DFT results

crystal, space group, system, functional, remark, result, experimental value
V3Se, I-42m, +3% uniaxial strain along [001], r2SCAN, -, theoretical band gap 0.00 eV, -
orthorhombic Mg2InHf3Ir6, Immm, -, AM05, doubtful: it includes the strain energy of another functional's geometry, formation energy -0.72 eV/atom, -
tetragonal La3AuN, P4/mbm, -, r²SCAN+rVV10, -, "electrons per atom (filled shells, N 2p) 3.9; band centre from the Fermi level (filled shells, N 2p) -3.12 eV", -
orthorhombic Zr3PtS, Cmcm, -, r2SCAN, -, colour CIELAB (L*) 80; colour CIELAB (a*) -2; colour CIELAB (b*) 9; colour CIELAB (C*) 9, -
rhombohedral Ga4B6O15, R3, at T = 300 K, r2SCAN, -, lattice thermal conductivity within one 100 nm grain (a) 3.0 W/(m K); lattice thermal conductivity within one 100 nm grain (b) 3.0 W/(m K); lattice thermal conductivity within one 100 nm grain (c) 7.0 W/(m K), -
triclinic MgAl2SeS2Te, P1, -, PBEsol, -, formation energy -0.95 eV/atom, -
orthorhombic Y3C (001), Immm, "top layer Y, then YC", r²SCAN+rVV10, -, work function 3.03 eV, -
tetragonal LaGa6, P4/nbm, -, r2SCAN, -, interband ε2 (0.5 eV) 38; interband ε2 (0.75 eV) 54; interband ε2 (1 eV) 54; interband ε2 (1.25 eV) 39; interband ε2 (1.5 eV) 35; interband ε2 (2 eV) 33, -
tetragonal BaSr2CaSb2O, I4mm, -, r²SCAN+rVV10, -, bulk over shear modulus 1.56; longitudinal sound speed 3.93 km/s; transverse sound speed 2.31 km/s; mean sound speed 2.56 km/s; Debye temperature 243 K; minimum lattice thermal conductivity 0.48 W/(m K), -
orthorhombic Hf2TiN, Immm, -, PET-OMat-S (machine-learned potential), -, bulk modulus 141 GPa, -
β-divanadium hydride, C2/m, -, r²SCAN+SOC, -, theoretical band gap 0.00 eV, "VH0.5 (alloy): band gap 0 eV (a metal, no gap)"
hexagonal Sc2Ni3Zn, P63/mmc, -, PBEsol, -, elastic constant C33 243.3 GPa; elastic constant C44 35.30 GPa; Poisson's ratio (Hill average) 0.322; longitudinal speed of sound in a polycrystal 5.700 km/s; transverse speed of sound in a polycrystal 2.921 km/s; elastic Debye temperature 406.1 K, -
trigonal CaYCo2Ge2, P-3m1, -, HSEsol, -, lowest optical phonon at the zone centre (negative if imaginary) 104.8 cm⁻¹, -
"GaAs/Al0.25Ga0.75As interface, (110) orientation, at the in-plane lattice constant of GaAs", -, -, HSE06 + spin-orbit coupling, -, electron barrier from the first layer into the second 0.177 eV; hole barrier from the first layer into the second 0.143 eV; theoretical first layer's gap 1.30 eV; theoretical second layer's gap 1.62 eV, "the interface of GaAs with Al0.25Ga0.75As: conduction band offset 0.2 eV (in size, approximate composition), valence band offset 0.1 eV (in size, approximate composition)"
Sr4CoTaO8, Cmmm, -, r²SCAN+U, -, energy above hull 0.0 meV/atom; density 6.34 g/cm³; formation energy with spin-orbit coupling -2.949 eV/atom, -
4H-stannic sulfide, -, at 6 GPa, HSE06+D3(BJ), -, theoretical band gap 1.65 eV, "SnS2 (4-layer polytype, P63mc) at ambient pressure: band gap 2.22 eV (optical absorption)"